Formula & Space group & System & Functional & Remark & Result & experimental value \\
\hline
NbCo₂B & P2₁/c, monoclinic & wavelength: 920, thickness: 10 & PBEsol & - & least plasma energy over polarisations 2.05 eV; ratio of the second-greatest to the greatest of the three principal plasma energies 0.81; reflectance at 920 nm 61 %; plasmonic quality −ε1/ε2 at 920 nm 0.00; lightness L* 80; redness a* -1 & - \\
SnTa₂O₆ & C2/m, monoclinic & - & r²SCAN & - & mean Bader basin volume (Sn) 19.8 Å³; mean Bader basin volume (Ta) 9.7 Å³; mean Bader basin volume (O) 15.2 Å³ & - \\
LuBe₁₃ & Fm3̄c, cubic & - & r²SCAN & - & mean Bader basin volume (Lu) 14.2 Å³; mean Bader basin volume (Be) 8.8 Å³ & - \\
InSb₃S₆ (0001) surface & R3m, rhombohedral & - & r2SCAN+rVV10 & - & surface energy 0.15 J/m2 & - \\
Au(001) on Al-ended Nb2AlC(0001) (211 MAX structure) & - & - & r2SCAN+rVV10 & this method failed its lab check & work of separation 3.49 J/m²; work of adhesion (at most twice the metal's surface energy) 2.79 J/m²; contact angle 0 degrees & - \\
CaLa₂YS₄ & P2/m, monoclinic & - & r²SCAN & - & elastic constant (C44) 68.0 GPa; elastic constant (C55) 67.5 GPa; elastic constant (C66) 48.3 GPa; elastic constant (C15) -25.0 GPa; elastic constant (C25) 25.4 GPa; elastic constant (C35) -0.6 GPa & - \\
Ga₂Te₅ (digallium pentatelluride) & I4/m, tetragonal & - & PBEsol & without LO-TO splitting & top optical phonon 231 cm-1 & - \\
ThZrGe₂O₈ & I4̄m2, tetragonal & - & r²SCAN & - & hole mass (in the ab plane) 0.74 m_e; hole mass (along c) 12 m_e & - \\
double perovskite Ba₂YSbO₆ & Fm3̄m, cubic & N_O & r2SCAN with HSE06 band edges & - & zero phonon line (electron capture at charge 0) 3.49 eV; relaxation energy (electron capture at charge 0) 1.11 eV; mean phonon energy (electron capture at charge 0) 50 meV; lower bound on the Huang Rhys factor (electron capture at charge 0) 21.9; emission peak if radiative (electron capture at charge 0) 2.38 eV & - \\
FeIr₃ (001) surface & I4/mmm, tetragonal & top layer 2 Ir, then FeIr and, on the other side, top layer FeIr, then 2 Ir & r²SCAN & - & mean surface energy 3.08 J/m²; mean tensile surface stress averaged over directions 3.7 N/m & - \\
La₃RuAg & P1̄, triclinic & - & r²SCAN & - & energy of formation -0.28 eV/atom & - \\
AmClF & P4/nmm, tetragonal & - & r²SCAN & - & energy above hull 0.0 meV/atom; cohesive energy 4.72 eV/atom; density 8.38 g/cm³; formation energy with spin-orbit coupling -3.157 eV/atom & - \\
NiRhPd₂ & P4/mmm, tetragonal & - & r2SCAN + spin-orbit coupling & - & orbital moments (spins along c, Ni) 0.087 μB; orbital moments (spins along a, Ni) 0.071 μB & - \\
NaAgNpSe₃ & Cmcm, orthorhombic & - & HSE06 & - & calculated band gap 1.72 eV & - \\
Ca₂ZrWO₆ & P2₁/c, monoclinic & - & r2SCAN+U & - & rms displacement along one axis at 0 K (Ca) 0.049 Å; rms displacement along one axis at 0 K (Zr) 0.032 Å; rms displacement along one axis at 0 K (W) 0.026 Å; rms displacement along one axis at 0 K (O) 0.057 Å & - \\
Hf₂Rh₃Pt₃ & Pmmm, orthorhombic & - & r²SCAN & - & volume 15.5 Å³/atom & - \\
RbTlS₂ & P6̄m2, hexagonal & - & PET-OMat-S (machine-learned potential) & - & energy of formation -0.60 eV/atom & - \\
C12H15Cl2NO4 & P-1 & - & r2SCAN+rVV10 & - & electrons per atom (filled shells, N 2p) 3.6; band centre from the valence band top (filled shells, N 2p) -7.30 eV; electrons per atom (filled shells, Cl 3p) 5.1; band centre from the valence band top (filled shells, Cl 3p) -3.34 eV & - \\
Y2CuZn5 & Cmcm & - & r²SCAN & - & plasma frequency 3.76 eV; rms Fermi velocity 4.41 ×10⁵ m/s; resistivity times mean free path 16.2 ×10⁻¹⁶ Ω m²; lowest plasma frequency 2.67 eV; highest plasma frequency 4.63 eV; resistivity times mean free path along best axis 10.7 ×10⁻¹⁶ Ω m² & - \\
Ra₂SrS₃ & P3̄m1, trigonal & - & r2SCAN+rVV10 & - & nearest neighbours (Sr–S) 3.08 Å; nearest neighbours (Ra–S) 3.26 Å & - \\
FeMnS₃ & P2₁/m, monoclinic & - & r²SCAN & doubtful: it includes the strain energy of another functional's geometry & energy of formation -0.54 eV/atom & - \\
Mg2MnN3 & Cmc21 & - & HSE06 & - & calculated least direct gap 1.85 eV & - \\
Rh2O3(II)-type aluminium oxide & - & - & r²SCAN & - & field gradient Vzz (Al) 1.29 ×10²¹ V/m²; field gradient's asymmetry (Al) 0.69; quadrupole coupling size (Al) 4.58 MHz; highest NQR line (Al) 1.28 MHz & Al2O3 (C2/m): quadrupole coupling = 6.4 MHz (for Al, for ²⁷Al at the tetrahedral site, the larger of two, by nuclear magnetic resonance, on a mixture with corundum) \\
In₂Te₃ (diindium tritelluride) & I4₁md, tetragonal & Mg_In & r2SCAN+rVV10 with HSE06 band edges & further charges may be stable & emission width at 300 K (electron capture at charge 0) 0.23 eV & - \\
RbAcPdO₃ & C2/m, monoclinic & - & r²SCAN & - & elastic constant (C11) 168 GPa; elastic constant (C12) 50.5 GPa; elastic constant (C13) 38.2 GPa; elastic constant (C22) 215 GPa; elastic constant (C23) 36.7 GPa; elastic constant (C33) 79.7 GPa & - \\
CdTe (110) with a BP (110) overlayer & - & - & r2SCAN+rVV10 & - & work of separation 0.76 J/m²; shortest distance across 2.39 Å; interface dipole 0.93 eV & - \\
ordered TiMoS₂.₅Te₁.₅ & P3m1, trigonal & +1.5% uniaxial strain along [1-100] & HSE12s & - & density of states within about 0.4 eV of the Fermi level 0.210 states/eV per atom & - \\
Bi₂STeCl₂ & P3m1, trigonal & +2% uniaxial strain along [0001], other dimensions held & HSE06+D3 & - & lowest optical phonon at the zone centre (negative if imaginary) 13.55 cm⁻¹ & - \\
C18H14F4I2N2S2 & P-1 & - & r2SCAN+rVV10 & - & elastic constant (C44) 10.3 GPa; elastic constant (C55) 4.1 GPa; elastic constant (C66) 2.0 GPa; elastic constant (C14) -1.0 GPa; elastic constant (C15) -0.7 GPa; elastic constant (C16) -0.8 GPa & - \\
KPu₂F₈ & C2/m, monoclinic & - & r²SCAN & - & energy above hull 0.0 meV/atom; cohesive energy 5.22 eV/atom; density 6.80 g/cm³; formation energy with spin-orbit coupling -3.917 eV/atom & - \\
beta-Ga2O3 & C2/m & C on O's site next to Ti on Ga's site & PBE0 & - & transition level above valence band (+3/+1) 2.37 eV; transition level above valence band (+1/-1) 3.62 eV & - \\
KSr₃Br₇ & C2/m, monoclinic & - & r2SCAN+rVV10 shifted to the HSE06 gap & - & refractive index at 589 nm (nearly perpendicular to the ab plane) 1.77; refractive index at 589 nm (at 8° from a) 1.77; refractive index at 589 nm (along b) 1.79 & - \\